1. GdIn3O6 (space group Pcca): r2SCAN mean atomic volume 13.8 Å^3/atom
2. In6YZr5 (space group Immm): SevenNet-l3i5 (machine-learned potential) mean atomic volume 22.9 Å^3/atom
3. Sr2PdAgIn4 (space group Amm2): r2SCAN mean atomic volume 25.5 Å^3/atom
4. O8PrRbW2 (space group C2/c): r2SCAN mean atomic volume 14.2 Å^3/atom
5. MnP2SZr (space group Pbcm), no spin: r2SCAN+rVV10 mean atomic volume 14.9 Å^3/atom
6. Hf2Ir4MgZr (space group R-3m): r2SCAN mean atomic volume 17.1 Å^3/atom
7. AsGaMg (space group C2): r2SCAN mean atomic volume 22.4 Å^3/atom
8. NpRb3Se6Sr2 (space group C2/m): r2SCAN+rVV10 mean atomic volume 32.8 Å^3/atom
9. AsAuCa (space group P4/nmm): PET-OMAD-S (machine-learned potential) mean atomic volume 21.3 Å^3/atom
10. ordered Sn1.5Ge0.5O3 (space group R3): r2SCAN mean atomic volume 16.6 Å^3/atom
11. Mg4Te3Br2 (space group I-4m2): r2SCAN+rVV10 mean atomic volume 32.4 Å^3/atom
12. H8Mg2MnY (space group P-3m1): r2SCAN mean atomic volume 8.5 Å^3/atom
13. tetragonal O3SnSr: r2SCAN mean atomic volume 13.2 Å^3/atom [experiment: O3SnSr (Pnma): volume 13.07 Å³/atom (diffraction)]
14. C6H7N2NaO6 (space group P-1): r2SCAN+rVV10 mean atomic volume 9.7 Å^3/atom [experiment: volume 10.24 Å³/atom (295 K, diffraction)]
15. Cl4CrIn2 (space group I4/mmm): r2SCAN+U+rVV10 mean atomic volume 27.1 Å^3/atom
16. ordered Bi2S1.5Te1.5 (space group Cm), +1.5% biaxial strain in the (0001) plane: rev-vdW-DF2 (remark: doubtful: it relaxed to a cell whose proportions differ from the given one's by over 8%) mean atomic volume 30.5 Å^3/atom